[HSE06, as a correction to r2SCAN] LaSc(BO₃)₂(011̄2) slab in R3̄, No. 148, against: SiC: surface HSE06-calculated ionization energy (IE) = 8.68 eV, surface HSE06 electron affinity = 2.03 eV
[r2SCAN + SOC] Li2La2Si3 in Cmcm (remark: The undoped crystal's own electrons and holes change the coefficient by 10 μV/K or more up to 10²⁰ per cm³ at 300 K, up to 10²¹ at 600 K and up to 10²¹ at 900 K, and the second set's often at heavier doping and lower temperature too. Those values, of which some even have their sign reversed, hang on the overlap, and on giving electrons and holes the same relaxation time. r2SCAN can close a real gap. HSE06 gives these bands no gap): intrinsic σ/τ along c at 300 K = 63 ×10¹⁸ per Ω m s, intrinsic σ/τ along c at 600 K = 70 ×10¹⁸ per Ω m s, intrinsic σ/τ along c at 900 K = 76 ×10¹⁸ per Ω m s
[r²SCAN] Hf₂ZrTaN₄ in Pmm2, No. 25: average DOS within approximately ±0.2 eV of the Fermi level = 0.344 states/eV per atom
[r²SCAN] NbV5Ga2 in Pbam: Ga 4p electron count per atom (filled states) = 2.6, Ga 4p-band center vs. E_F (occupied states) = -2.88 eV
[r²SCAN] BaIr₃Si₇ in R3̄c, No. 167: CIELAB lightness = 72, CIELAB red-green coordinate a* = -1, CIE b* = -3, CIE 1976 a,b chroma = 3
[r²SCAN] Rb₂NaAl₃F₁₂ in R3̄m, No. 166: m*_DOS (electrons) = 0.54 mₑ, CB effective density of states at 300 K = 1e+19 cm⁻³, gap to the next-higher conduction band = 2.68 eV, m_h* = 11 mₑ, hole DOS effective mass = 20 mₑ, effective density of states for holes at T = 300 K = 2.3e+21 cm⁻³
[Boltzmann equation in r2SCAN] CaLa₂C₆ in P2₁/c, No. 14, temperature: 300: ⟨Γ/ω⟩ (phonon BTE, r2SCAN, 300 K) = 10.98 %
[r2SCAN+rVV10] Ta2WTe4Se2 in P3m1: Ta 5d partial density of states at the Fermi level per eV per Ta atom = 0.73, W 5d partial density of states at the Fermi level per eV per W atom = 0.063, Te 5s partial density of states at the Fermi level per eV per Te atom = 0.005, Te 5p partial density of states at the Fermi level per eV per Te atom = 0.19, Se 4p partial density of states at the Fermi level per eV per Se atom = 0.017
[r2SCAN+rVV10 shifted to the HSE06 gap] ScOBr in Pmmn, No. 59: n(0) = 1.94, ε_inf = 3.77, refractive index at 589 nm = 1.98, Δn (long-wavelength limit) = 0.164, optical birefringence at 589 nm = 0.187, Abbe number (ν_d) = 30
[r²SCAN] Y₄ScRu₃ in P4/mmm, No. 123: E_form = -0.24 eV atom⁻¹
[r²SCAN] Ni2PtGe in P4/mmm: E_form = -0.27 eV atom⁻¹
[MACE-MPA-0 (machine-learned potential)] Zr₃PtPdNiAl₃ in P6̄2m, No. 189: bulk modulus B = 133 GPa
[r²SCAN] Pr₂O₂Te in I4/mmm, No. 139: Pr 5d electron count per atom (filled states) = 1.4, Pr 5d-band center vs. VBM (occupied states) = -3.44 eV, O 2p electron count per atom (filled states) = 4.8, O 2p-band center vs. VBM (occupied states) = -3.37 eV, Te 5s electron count per atom (filled states) = 1.7, Te 5s-band center vs. VBM (occupied states) = -10.08 eV
[HSE06] WTi₃ in Cmmm, No. 65: average DOS within approximately ±0.2 eV of the Fermi level = 1.271 states/eV per atom, mean Fermi velocity ⟨v_F⟩ = 2.850 10⁵ m/s
[r²SCAN] Ag2S in Cmcm: m_e* along a = 0.18 mₑ, m_e*[001] = 0.50 mₑ, electron effective mass along [010] = 0.53 mₑ [expt.: Ag2S (P21/c): electron mass = 0.45 m_e; Ag2S (β): electron mass = 0.23 m_e]
[evGW@r2SCAN] cubic BaSi₂, under biaxial strain of -1.2% in the (001) plane (remark: doubtful): calculated band gap = 0.28 eV [expt.: unstrained BaSi2 (phase not stated): band gap = 1.3 eV (approximate value)]
[PBEsol] LiAgCdSiSe3Te in P1 (remark: doubtful): average ε_∞ = 7.583, n_∞ (orientational average) = 2.754
[dielectric-dependent PBE0] a-LaO₀.₉₁N₀.₃₉/4H-SiC (remark: a learned potential made the glass): calculated gate dielectric bandgap = 2.80 eV
[r²SCAN] LaRhPtIn in P3̄m1, No. 164: reflectivity at 450 nm = 51 %, reflectivity at 550 nm = 50 %, reflectivity at 633 nm = 53 %, reflectivity at 650 nm = 53 %
[vdW-DF-C09] VMoNi₈ in P4/m, No. 83, ε_[100] = -0.8%, uniaxial: average DOS within approximately ±0.2 eV of the Fermi level = 1.189 states/eV per atom
[r2SCAN+U] Bi2NiScO6 in Pc: formation energy relative to the convex hull = 85 meV per atom, volumetric mass density = 8.24 g/cc, formation energy per atom including spin-orbit coupling = -1.763 eV atom⁻¹
[BLYP] LiRuF₆ in P312, No. 149, biaxially strained by +3% in the (112̄0) plane, cell otherwise fixed: magnetization M = 0.38 Bohr magnetons per atom
[r²SCAN] Ba₂Ta₂O₇ in C2/m, No. 12: volume = 20.5 Å³/atom
[r²SCAN] ReAlGe(1 1 0) slab in I4mm, No. 107: E_vac − E_F = 4.36 eV
[MACE-MPA-0 (machine-learned potential)] AgCu₃ in P4/nmm, No. 129: E_form = 0.05 eV atom⁻¹
[r²SCAN] YMgHg₂ in Fm3̄m, No. 225: imaginary part of the interband dielectric function at 0.5 eV = 19, imaginary part of the interband dielectric function at 0.75 eV = 27, imaginary part of the interband dielectric function at 1 eV = 30, imaginary part of the interband dielectric function at 1.25 eV = 30, imaginary part of the interband dielectric function at 1.5 eV = 33, imaginary part of the interband dielectric function at 2 eV = 21
[HSE06] MgSn₂O₅ in Cmcm, No. 63, native O interstitial (Oᵢ): (+2/+1) thermodynamic transition level above the valence band edge = 0.88 eV, (+2/+1) thermodynamic transition level below the conduction band edge = 2.72 eV, (+1/0) thermodynamic transition level above the valence band edge = 1.19 eV, donor ionization energy (+1/0) = 2.41 eV, (0/-2) thermodynamic transition level above the valence band edge = 3.06 eV, (0/-2) thermodynamic transition level below the conduction band edge = 0.54 eV
[r2SCAN+rVV10] Rb2TeSe4 in C2/m: Pugh ratio (K/G) = 1.77, longitudinal wave speed c_L = 2.84 km s⁻¹, speed of sound (transverse waves) = 1.61 km s⁻¹, mean sound speed = 1.79 km s⁻¹, Debye temp. = 168 K, minimal lattice thermal conductivity (k_min) = 0.34 W m⁻¹ K⁻¹
[Boltzmann equation in r2SCAN] SmYbHf2Si8C3N11 in P1: fractional contribution of intermode tunnelling to κ_ph at T = 300 K from the phonon Boltzmann equation in r2SCAN = 25.74 %, κ_L anisotropy (max/min) at 300 K from the r²SCAN phonon BTE = 1.18, lowest directional κ_L at 300 K (r2SCAN, phonon BTE) = 1.73 W m⁻¹ K⁻¹, mean fractional phonon linewidth ⟨Γ/ω⟩ at T = 300 K from r²SCAN = 3.9 %, average κ_L (r2SCAN, 300 K) = 1.94 W m⁻¹ K⁻¹
[r²SCAN] Sc₃Zr₅ in Pmm2, No. 25: mean atoms-in-molecules (AIM) charge on Sc = 0.78 e, mean atoms-in-molecules (AIM) charge on Zr = -0.47 e
[HSE06] RbCaI₃ in Cmcm, No. 63: calculated minimum direct energy gap = 4.75 eV, calculated band gap with SOC = 4.32 eV, calculated spin-orbit-corrected direct band-gap energy = 4.47 eV
[HSE06] wurtzite GaN, Ga-site Mg neighboring N-site S (Mg(Ga)–S(N)): magnetic moment (q = 0) = 0 μ_B